First-principles data

Task: estimate the r²SCAN result for Zn2P2O7 in P-1.
Answer: hull distance 8 meV atom⁻¹, atomization energy per atom 4.87 eV atom⁻¹ and density 4.16 g/cm^3
As measured, Zn2P2O7 (α, C2/c) has a density of 4.13 g/cm³ (single crystal, X-ray density, X-ray diffraction).

Task: estimate the r²SCAN+SOC result for the (1 0 0) surface of ScHfTi$_2$Sb$_2$ (scandium hafnium titanium antimonide) in I4mm (9.9 Å film) (remark: doubtful: it includes the strain energy of another functional's geometry).
Answer: surface energy 1.65 J/m^2

Q: What does r²SCAN+rVV10 give for rhombohedral SnSb$_2$Te$_4$ (0001) with a monoclinic As$_2$Te$_3$ (001) overlayer?
A: The interface separation energy is 0.31 J/m^2, the minimum interfacial distance is 3.35 Å and the dipole potential step across the interface is 0.08 eV.

Task: estimate the r²SCAN with HSE06 band edges result for a substitutional C impurity at the N site in Li$_8$N$_2$Te in I4$_1$md (in the growth that favours it most).
Answer: E$_{form}$ at the VBM (q = +1) 1.21 eV, E$_{form}$ at the VBM (q = 0) 1.98 eV and E$_{form}$ at the VBM (q = -1) 3.94 eV

Q: What does r²SCAN give for Sr$_2$ScSbO$_6$ in P2$_1$/c?
A: The elastic shear modulus is 89 GPa and the Young's modulus of elasticity is 224 GPa.

Task: estimate the r²SCAN result for NaBaIrH$_6$ (sodium barium iridium hydride) in F$\bar{4}$3m (remark: signs depend on the cell's orientation).
Answer: piezoelectric charge coefficient d14 -39.0 pC/N

Q: What does r²SCAN+rVV10 shifted to the HSE06 gap give for RbCrP$_2$Se$_4$S$_3$ in C2?
A: The computed absorption edge offset above E$_g$ is 0.02 eV, the direct absorption edge (α = 10 μm⁻¹) is 2.98 eV, the α$_{direct}$ at λ = 589 nm is 0.00 per μm and the η$_{max}$ of an ideal 0.5 μm thick solar cell (direct transitions only) is 8.5 %.

Q: What does HSE give for the (1 0 1) surface of ordered Ge$_{0.75}$Si$_{0.25}$ in P$\bar{4}$m2 (outermost layer half a layer of Ge, subsurface GeSi, from the bulk band edges)?
A: The surface ionization potential (IP) is 4.96 eV.

Q: What does r²SCAN give for the 99Ru Mössbauer spectrum of Ta2Ru5CuB2 in P4/mbm?
A: The mean IS (vs. metallic Ru) is -0.17 mm/s.

Q: What does r²SCAN give for Ti$_5$Si$_3$O in P6$_3$/mcm?
A: The electron–phonon coupling constant λ is 0.28, the percentage of the electron-phonon coupling constant λ from the three lowest branches is 10 %, the superconducting critical temperature T$_c$ is 0.00 K, the T$_c$ (anisotropic) is 0.00 K, the electronic heat capacity coefficient renormalised by electron-phonon coupling is 12 mJ/(K² mol of formula units) and the total density of states at E$_F$ (spin up + spin down) is 0.45 per eV per atom.

Task: estimate the r²SCAN result for CeThS$_4$ (cerium thorium sulfide) in P4/mmm.
Answer: V$_{zz}$(S) -1.44 ×10²¹ V/m², quadrupole asymmetry parameter for sulfur 0.88, S quadrupolar coupling constant C$_Q$ (absolute value) 2.41 MHz and highest nuclear quadrupole resonance frequency of sulfur 1.35 MHz

Q: What does r²SCAN give for NaAs in P21/c?
A: The DOS effective mass m$_d$* of the conduction band is 0.56 mₑ, the electron effective density of states (Nc) at room temperature is 1.1e+19 per cm³, the energy offset of the second conduction band from the first is 0.58 eV, the m$_h$ is 1.6 mₑ, the effective hole mass for density of states calculations is 4.9 mₑ and the 300 K effective density of valence-band states N$_V$ is 2.7e+20 per cm³.

Q: What does r²SCAN give for Pt5Cu7 in C222?
A: The ρλ figure of merit along the worst transport axis is 22.8 ×10⁻¹⁶ Ω m².

Task: estimate the HSE12s result for FeNi$_2$ZnN (iron nickel zinc nitride) in P4/mmm (remark: doubtful).
Answer: net magnetic moment μ 0.44 μ_B/atom

Q: What does r²SCAN give for Al$_3$C (aluminum carbide) in R$\bar{3}$m?
A: The unscreened free-carrier plasma energy ħω_p is 6.94 eV, the smallest principal Drude plasma energy ħω_p is 5.42 eV, the lowest-energy plasmon is 6.91 eV, the −ε′/ε″ (633 nm) is 0.31 and the total solar absorptance of an opaque surface is 34 %.

Q: What does r²SCAN+D3(BJ) give for a two-dimensional structure of Te$_2$Se (two layers, parallel, Te over Te) (remark: doubtful: a label or description may not fit the structure that was computed)?
A: The electron affinity is 5.32 eV.

Task: estimate the BEEF-vdW result for a substitutional Ga impurity at the Cd site in ordered Cd$_{0.25}$Zn$_{0.75}$O in I$\bar{4}$2m (1 in 4) (remark: doubtful: it includes the strain energy of another functional's geometry).
Answer: substitutional energy -1.36 eV

Task: estimate the r²SCAN+U result for CaNiVO(PO4)2 in Pnma.
Answer: hull distance 0.0 meV atom⁻¹ and density 3.56 g/cm^3

Q: What does BLYP give for corundum-type V$_2$O$_3$ in R$\bar{3}$c?
A: The bulk modulus B$_0$ is 194 GPa.
Measurements on it find a bulk modulus of 197 GPa (powder, synchrotron X-ray diffraction in helium to 18.9 GPa).

Task: estimate the r²SCAN+rVV10 result for Sr$_3$Sb$_2$Te$_2$S$_4$ in R$\bar{3}$m.
Answer: hull distance 35 meV atom⁻¹, atomization energy per atom 4.03 eV atom⁻¹, density 4.69 g/cm^3 and DFT+SOC formation energy -1.413 eV atom⁻¹

Task: estimate the r²SCAN+U result for LiCuInF6 in P42nm.
Answer: average Bader volume of Li 3.0 Å^3, average Bader volume of Cu 8.8 Å^3, average Bader volume of In 11.1 Å^3 and average Bader volume of F 13.8 Å^3

Q: What does r²SCAN with HSE06 band edges give for a substitutional Sb impurity at the Te site in zincospiroffite (Zn$_2$Te$_3$O$_8$) (site 8f at 0.14 0.2 0.05, in the growth that favours it most)?
A: The E$_{form}$ at the VBM (q = +1) is -0.05 eV, the E$_{form}$ at the VBM (q = 0) is 1.45 eV and the E$_{form}$ at the VBM (q = -1) is 3.03 eV.

Q: What does r²SCAN give for CaIr$_2$B$_2$ (calcium iridium boride) in Fddd?
A: The reflectance at 450 nm is 43 %, the reflectance at 550 nm is 41 %, the reflectance at 633 nm is 41 % and the reflectance at 650 nm is 41 %.

Q: What does r²SCAN give for intermetallic MnNi$_5$ in Cmmm?
A: The net magnetic moment μ is 1.17 μ_B/atom.

Task: estimate the r²SCAN+rVV10 with HSE06 band edges result for the tetragonal Ba$_2$HfS$_4$ (110)/trigonal SrMg$_2$As$_2$ (10$\bar{1}$1) interface.
Answer: valence band offset ΔE$_v$ (positive if lower in the substrate) -1.37 eV and conduction band offset ΔE$_c$ (positive if lower in the substrate) -1.60 eV

Q: What does r²SCAN give for zinc-blende GaP in F$\bar{4}$3m?
A: The maximum polar-mode LO frequency ω$_{LO}$ is 397 cm⁻¹.
As measured, it has a zone-centre LO phonon of 403 cm⁻¹ (zincblende, Raman).

Task: estimate the r²SCAN result for ErCuSi (erbium copper silicide) in P6$_3$/mmc.
Answer: Er 5d partial density of states at the Fermi level per eV per Er atom 0.66, Cu 3d partial density of states at the Fermi level per eV per Cu atom 0.078 and Si 3p partial density of states at the Fermi level per eV per Si atom 0.16

Q: What does r²SCAN give for Ti$_4$C$_2$O in C2/m?
A: The unscreened free-carrier plasma energy ħω_p is 3.04 eV, the smallest principal Drude plasma energy ħω_p is 2.35 eV, the lowest-energy plasmon is 14.67 eV, the total solar absorptance of an opaque surface is 49 %, the visible light transmittance of a 10 nm film is 31 % and the hyperbolic bandwidth is 0.00 eV.

Task: estimate the HISS result for the (0 1 0) surface of ordered Cd$_{0.5}$Hg$_{0.5}$Se in Cm (6.5 Å film).
Answer: computed energy band gap 2.11 eV

Q: What does r²SCAN give for a neutral Sc vacancy in ordered Sc$_{0.125}$Al$_{0.875}$N in Cm (Sc-rich)?
A: The energy of formation with atoms fixed at their unrelaxed positions is 9.58 eV and the change in total magnetic moment is 3 μB.

Task: estimate the r²SCAN result for a-Ta$_{18.7}$Ge$_{5.1}$Ti$_{3.9}$Hf$_{2.4}$O$_{69.8}$ (remark: a learned potential made the glass).
Answer: static dielectric constant ε$_0$ 15.474

Task: estimate the r²SCAN result for MgZn$_5$S$_4$Te$_2$ in Cm.
Answer: lowest optical phonon frequency at Γ (imaginary shown as negative) 46.12 cm⁻¹, mean electronic dielectric constant ε$_∞$ 5.908 and isotropically averaged refractive index n(λ → ∞) 2.431